Simulation summary

formula, space group, case, observed, theory, result
Sr8Rh3IrO16, I-4, -, -, hybrid DFT (HSE06), maximum absolute site-projected moment within Ir spheres 0.79 Bohr magnetons; maximum absolute site-projected moment within Rh spheres 0.56 Bohr magnetons; maximum absolute site-projected moment within O spheres 0.13 Bohr magnetons
NaLiBe2As2, P-3m1, -, -, DFT-LDA, calculated Eg (direct) 1.833 eV
LiRhGa5, "P4/mmm, no. 123", -, -, DFT (r2SCAN), σ_abs/V for a small spherical nanoparticle in water at λ = 400–700 nm 13 μm²/μm³; σ_abs/V for a small spherical nanoparticle in water at λ = 700–1350 nm 3.8 μm²/μm³
SrCl2 (110)/SiB3 (010) stack, -, -, -, r²SCAN+rVV10, work of separation W_sep 0.47 J/m²; shortest interatomic distance across the interface 2.33 angstrom; interface dipole -1.45 eV
Zr2NbIn, "P4/mmm, no. 123", -, -, MACE-MPA-0 (machine-learned potential), enthalpy of formation -0.18 eV per atom
Sc3P2Se, "I4/mmm, no. 139", -, -, DFT (r2SCAN), average Sc Bader charge 1.69 e; average P Bader charge -1.82 e; average Se Bader charge -1.43 e
LaEuGe2O7, "C2, no. 5", -, -, DFT (r2SCAN), europium 4f occupation number per atom 6.2; VBM-referenced center of mass of the occupied Eu 4f partial DOS -0.76 eV; germanium 4s occupation number per atom 0.5; VBM-referenced center of mass of the occupied Ge 4s partial DOS -6.97 eV; germanium 4p occupation number per atom 1.0; VBM-referenced center of mass of the occupied Ge 4p partial DOS -3.89 eV
Er2MgSe4, "Fd-3m, no. 227", "aluminum atom occupying a magnesium lattice site (Al_Mg), under the most favorable growth conditions for the defect", -, r²SCAN+rVV10 with HSE06 band edges, energy of defect formation with the Fermi level at the gap centre -0.28 eV
wolframite-type magnesium molybdate, "P2/c, no. 13", -, "MgMoO4 (C2/m): static permittivity 7 (polycrystal, microwave measurement)", r²SCANh, static εr 14.2
VPt4Ni3Si4, "Pm, no. 6", -, -, SevenNet-0 (machine-learned potential), bulk modulus K 188 GPa
AuRhS2, "P2/c, no. 13", -, -, DFT (r2SCAN), electron DOS effective mass 0.74 m_0; conduction-band effective DOS at 300 K 1.6e+19 per cm³; energy offset of the second conduction band from the first 0.26 eV; valence-band hole effective mass 0.29 m_0; hole DOS mass mdh 0.59 m_0; NV (300 K) 1.2e+19 per cm³
2H-AgFeO2, P63/mmc, "(10-10) surface, ending in AgO2 over 2 Fe", -, r²SCAN+U, specific surface energy 0.82 J/m²